Within DFT-r2SCAN, Au substituting for Pd (12-fold site) in SrPd3P (space group C2/m) (1 in 18) is found to have a unit-cell parameter a of 8.420 Å, a b-axis lattice constant of 8.402 Å, a cell parameter along the c axis of 5.292 Å, an average distance from the dopant site to its 2 nearest neighbors of 2.440 Å and a per-atom volume change ΔV/V_0 of 0.815 %.

SnPtScLi (space group F-43m) was studied in DFT-r2SCAN, where its unit-cell parameter a equals 6.486 Å, its ρ equals 8.901 g/cm^3 and its avg. NN distance r_NN equals 2.809 Å.

Zn3HgCd2S6 (space group P3m1) was studied in DFT-r2SCAN, where its unit-cell parameter a equals 3.968 Å, its cell parameter along the c axis equals 19.75 Å, its ρ equals 5.018 g/cm^3, its avg. NN distance r_NN equals 2.397 Å, its shortest Zn–neighbor distance in the first coordination shell equals 2.316 Å and its longest Zn bond length in the first coordination shell equals 2.397 Å.

Within r2SCAN+D3(BJ), HfSn3S7Se (space group Cm) is found to have a unit-cell parameter a of 24.74 Å, a b-axis lattice constant of 3.667 Å and a cell parameter along the c axis of 6.391 Å.

Within DFT-r2SCAN, SnMnTl4F12 (space group R-3m) (-1% (0001) biaxial strain) is found to have a unit-cell parameter a of 5.990 Å, a cell parameter along the c axis of 29.93 Å, a ρ of 6.531 g/cm^3, an avg. NN distance r_NN of 2.143 Å, a shortest Tl–neighbor distance in the first coordination shell of 2.993 Å and a longest Tl bond length in the first coordination shell of 3.105 Å.

Within HSE06+D3, monogermane (space group I-43m) (remark: doubtful: two programs disagree under rev-vdW-DF2) is found to have a unit-cell parameter a of 5.400 Å.

Within DFT-PBEsol, ordered Mg0.5Zn0.5O (space group P-6m2) (at p = 4.5 GPa) is found to have a unit-cell parameter a of 3.442 Å, a cell parameter along the c axis of 4.238 Å, a ρ of 4.647 g/cm^3, an avg. NN distance r_NN of 1.987 Å, a shortest O–neighbor distance in the first coordination shell of 1.987 Å and a longest O bond length in the first coordination shell of 2.119 Å.

Within r2SCAN0, In2BP3O12 (space group P63/m) is found to have a unit-cell parameter a of 8.182 Å and a cell parameter along the c axis of 7.757 Å. Experimentally, In2BP3O12 (P63/m) has a = 8.17, c = 7.737 Å (293 K, diffraction).

Within DFT-r2SCAN, Ga2NP (space group R3m) (at 8 GPa) is found to have a unit-cell parameter a of 3.447 Å, a cell parameter along the c axis of 17.19 Å, a ρ of 5.197 g/cm^3, an avg. NN distance r_NN of 2.034 Å and a first-shell ⟨d⟩ at the Ga site of 2.028 Å.

Within DFT-r2SCAN, Cu3Ni3Sn2 (space group Pm) (+1.2% biaxial strain in the (010) plane) is found to have a unit-cell parameter a of 4.739 Å, a b-axis lattice constant of 4.235 Å, a cell parameter along the c axis of 5.330 Å, a ρ of 9.379 g/cm^3, an avg. NN distance r_NN of 2.587 Å and a shortest Cu–neighbor distance in the first coordination shell of 2.553 Å.

Within DFT-r2SCAN, LaAsP (space group P21/c) is found to have a unit-cell parameter a of 4.172 Å, a b-axis lattice constant of 6.859 Å, a cell parameter along the c axis of 10.58 Å, a ρ of 5.592 g/cm^3, an avg. NN distance r_NN of 2.564 Å and a conventional unit-cell parameter β of 106.2 °.

Within DFT-r2SCAN, PtRuMoNb (space group Ama2) is found to have a unit-cell parameter a of 5.017 Å, a b-axis lattice constant of 7.054 Å, a cell parameter along the c axis of 7.035 Å, a ρ of 12.94 g/cm^3 and an avg. NN distance r_NN of 2.558 Å.

Ba3W2O9 (space group R-3c) was studied in DFT-PBEsol, where its unit-cell parameter a equals 10.07 Å and its cell parameter along the c axis equals 13.88 Å. In experiments on it, a = 10.136, c = 13.968 Å (diffraction).

Within DFT-HSE06, Al6N5As (space group R3) (+1% (0001) biaxial strain) is found to have a unit-cell parameter a of 5.686 Å, a cell parameter along the c axis of 15.57 Å, a ρ of 3.506 g/cm^3, an avg. NN distance r_NN of 1.950 Å, a shortest As–neighbor distance in the first coordination shell of 2.287 Å and a longest As bond length in the first coordination shell of 2.303 Å.

Within DFT-r2SCAN, In2Ga5P5Sb2 (space group R3m) (at 1.5 GPa) is found to have a unit-cell parameter a of 4.056 Å, a cell parameter along the c axis of 69.72 Å, a ρ of 4.897 g/cm^3, an avg. NN distance r_NN of 2.419 Å, a shortest In–neighbor distance in the first coordination shell of 2.509 Å and a longest In bond length in the first coordination shell of 2.796 Å.

Sr2Ca2Bi2S (space group I4/mmm) was studied in DFT-HSE06, where its unit-cell parameter a equals 5.229 Å, its cell parameter along the c axis equals 17.42 Å, its ρ equals 4.920 g/cm^3 and its avg. NN distance r_NN equals 2.953 Å.

Within DFT-r2SCAN, Sc_Nb (8-fold site) in γ-pentaniobium trisilicide (1 of 20 replaced) is found to have a unit-cell parameter a of 7.563 Å, a cell parameter along the c axis of 5.267 Å, an average distance from the dopant site to its 8 nearest neighbors of 2.683 Å and a per-atom volume change ΔV/V_0 of 0.472 %.

Ga_Ge in BaLi2GeO4 (space group I-42m) (12.5% Ga doping) was studied in DFT-r2SCAN, where its unit-cell parameter a equals 5.384 Å, its cell parameter along the c axis equals 7.171 Å, its average distance from the dopant site to its 4 nearest neighbors equals 1.852 Å and its per-atom volume change ΔV/V_0 equals -0.026 %.

Within DFT-r2SCAN, ordered AlP0.8As0.2 (space group Cm) is found to have a unit-cell parameter a of 12.94 Å, a b-axis lattice constant of 3.902 Å and a cell parameter along the c axis of 9.556 Å.

Within DFT-r2SCAN, hcp elemental cadmium is found to have a unit-cell parameter a of 2.977 Å, a cell parameter along the c axis of 5.721 Å, a ρ of 8.504 g/cm^3, an avg. NN distance r_NN of 2.977 Å, a shortest Cd–neighbor distance in the first coordination shell of 2.977 Å and a longest Cd bond length in the first coordination shell of 3.337 Å. In the lab, Cd (P63/mmc) shows a = 2.97, c = 5.61 Å (hcp, 298 K) and a density of 8.65 g/cm³ (distorted hexagonal).

Within optB88-vdW, AlCe3 (space group P63/mmc) is found to have a unit-cell parameter a of 6.744 Å and a cell parameter along the c axis of 5.256 Å. In the lab, it shows a = 7.05, c = 5.462 Å (α, A3).

Ni3PdTi2HfP4 (space group Pm) (at p = 6 GPa) was studied in DFT-r2SCAN, where its unit-cell parameter a equals 6.075 Å, its b-axis lattice constant equals 3.583 Å, its cell parameter along the c axis equals 6.921 Å, its ρ equals 7.502 g/cm^3, its avg. NN distance r_NN equals 2.315 Å and its shortest Ni–neighbor distance in the first coordination shell equals 2.203 Å.

uranium tetraboride (space group P4/mbm) was studied in HSE06+D3, where its unit-cell parameter a equals 6.990 Å and its cell parameter along the c axis equals 3.950 Å. As measured, it has a = 7.066, c = 3.97 Å (tetragonal, X-ray diffraction).

Within DFT-HSE06, Si (space group P21/m) is found to have a unit-cell parameter a of 6.618 Å, a b-axis lattice constant of 3.851 Å and a cell parameter along the c axis of 14.74 Å.

Within DFT-r2SCAN, CoMgF5 (space group C2/c) (remark: not the ground state) is found to have a unit-cell parameter a of 8.382 Å, a b-axis lattice constant of 6.115 Å and a cell parameter along the c axis of 7.259 Å.

Within DFT-r2SCAN, V5Ir (space group Cmmm) (at 2 GPa) is found to have a unit-cell parameter a of 4.289 Å, a b-axis lattice constant of 12.50 Å, a cell parameter along the c axis of 2.950 Å, a ρ of 9.387 g/cm^3, an avg. NN distance r_NN of 2.536 Å and a shortest Ir–neighbor distance in the first coordination shell of 2.594 Å.

Within rVV10, SnBi2Se2Te2 (space group R3m) is found to have a unit-cell parameter a of 4.383 Å, a cell parameter along the c axis of 41.16 Å, a ρ of 6.909 g/cm^3, an avg. NN distance r_NN of 3.010 Å, a shortest Bi–neighbor distance in the first coordination shell of 2.930 Å and a longest Bi bond length in the first coordination shell of 3.259 Å.

Within DFT-PBEsol, LaAg4In8 (space group C2/m) is found to have a unit-cell parameter a of 11.46 Å, a b-axis lattice constant of 9.891 Å, a cell parameter along the c axis of 5.848 Å and a conventional unit-cell parameter β of 120.1 °.

orthorhombic tritantalum pentanitride (-0.5% (100) biaxial strain) was studied in DFT-r2SCAN, where its unit-cell parameter a equals 3.898 Å, its b-axis lattice constant equals 10.23 Å, its cell parameter along the c axis equals 10.26 Å, its ρ equals 9.955 g/cm^3, its avg. NN distance r_NN equals 1.996 Å and its shortest N–neighbor distance in the first coordination shell equals 1.946 Å. Measurements on Ta3N5 (Cmcm) find a = 3.893, b = 10.264, c = 10.264 Å (diffraction, on the paper's own axes). Measurements on unstrained Ta3N5 (Cmcm) find a density of 9.85 g/cm³.